How well do first-principles methods describe hexagonal La2O3?

### Density
| source | value | notes |
|---|---|---|
| PBE0 | 6.62 g/cm³ | calculated |
| SCAN | 6.64 g/cm³ | calculated |
| r2SCAN+U | 6.58 g/cm³ | calculated |
| r2SCANh | 6.61 g/cm³ | calculated |
| DFT-PBEsol | 6.788 g/cm³ | calculated |
| r2SCAN+rVV10 | 6.66 g/cm³ | calculated |
| derived from the RPA on the volume (on PBEsol's orbitals) | 6.59 g/cm³ | calculated |
| DFT-HSE06 | 6.625 g/cm³ | calculated |
| DFT-r2SCAN | 6.58 g/cm³ | calculated |
| DFT-PBE | 6.517 g/cm³ | calculated |
| BEEF-vdW | 6.42 g/cm³ | calculated |
| experiment | 6.51 g/cm³ | approximate |
| experiment | 6500 kg/m³, or 6.5 g/cm³ | - |
| experiment | 6.57 g/cm³ | hexagonal, theoretical density |

### Entropy at 300 K
| source | value | notes |
|---|---|---|
| DFT-r2SCAN | 130.5 J/(K mol La2O3) | calculated |
| DFT-PBEsol | 130.1 J/(K mol La2O3) | calculated |
| experiment | 128.03 J/(mol K) | standard entropy, 298 K |

### Highest zone-center phonon (calculated without LO-TO splitting)
| source | value | notes |
|---|---|---|
| DFT-PBEsol | 438.8 cm⁻¹ | calculated |
| DFT-r2SCAN | 441.4 cm⁻¹ | calculated |
| WC | 441 cm⁻¹ | calculated |
| PBE+D3(BJ) | 436.2 cm⁻¹ | calculated |
| PET-OMat-S+D3(BJ) (machine-learned potential) | 437.6 cm⁻¹ | calculated |
| DFT (LDA) | 448.2 cm⁻¹ | calculated |
| MACE-MPA-0 (machine-learned potential) | 407.5 cm⁻¹ | calculated |
| DFT-HSE06 | 449 cm⁻¹ | calculated |
| revPBE | 419.1 cm⁻¹ | calculated |
| MACE-MPA-0+D3(BJ) (machine-learned potential) | 418.9 cm⁻¹ | calculated |
| PBE+D3(BJ)-ATM | 433.9 cm⁻¹ | calculated |
| DFT-PBE | 426.6 cm⁻¹ | calculated |
| PW91 | 434.6 cm⁻¹ | calculated |
| CHGNet 0.3.0 (machine-learned potential) | 411 cm⁻¹ | calculated |
| experiment | 408 cm⁻¹ | single crystal, Raman spectroscopy |

### Bulk modulus
| source | value | notes |
|---|---|---|
| revTPSS, Reuss's bound, as under hydrostatic pressure | 111 GPa | calculated |
| vdW-DF3-opt2 | 121 GPa | calculated |
| r2SCAN+D4 | 124 GPa | calculated |
| PBE, Reuss's bound, as under hydrostatic pressure | 109 GPa | calculated |
| DFT-PBEsol | 123.8 GPa | calculated |
| DFT-PBE | 114.3 GPa | calculated |
| PBE0 | 123 GPa | calculated |
| r2SCAN+rVV10, Reuss's bound, as under hydrostatic pressure | 119 GPa | calculated |
| BEEF-vdW | 110 GPa | calculated |
| LAK | 118 GPa | calculated |
| DFT-HSE06 | 122.9 GPa | calculated |
| PET-OMat-S+D3(BJ) (machine-learned potential) | 117.7 GPa | calculated |
| DFT (LDA) | 132 GPa | calculated |
| LDA, Reuss's bound, as under hydrostatic pressure | 124 GPa | calculated |
| experiment | 113 GPa | A-type hexagonal |